We ran r²SCAN on BiB₃S₆ [#1] and found that its hydrostatic bulk modulus is 45.3 GPa.

We ran r²SCAN+U on Sr2FeMoO6 [I4/m] and found that its hydrostatic bulk modulus is 170 GPa.

When Ba₃Ga₂H₆P₆O₁₈ [#148] is calculated with r²SCAN, the hydrostatic bulk modulus is 62.2 GPa.

When AsP₃ [#8] is calculated with r²SCAN+rVV10, the hydrostatic bulk modulus is 25.3 GPa.

We ran r²SCAN on CuGeF5 [Immm] and found that its hydrostatic bulk modulus is 48.1 GPa.

We ran r²SCAN on Ni₁₀HoSi₂ [#129] and found that its hydrostatic bulk modulus is 186 GPa.

When Bi2O3 (alpha, monoclinic, P21/c) is measured, the bulk modulus is 85.4 GPa (powder, 300 K, high-pressure synchrotron XRD). When bismuth oxide [#186] is calculated with r²SCAN, the hydrostatic bulk modulus is 80.4 GPa.

We ran r²SCAN on Mg₅ScCa₄ [#123] and found that its hydrostatic bulk modulus is 29.7 GPa.

We ran r²SCAN on Pt₄Pd₃V [#12] and found that its hydrostatic bulk modulus is 228 GPa.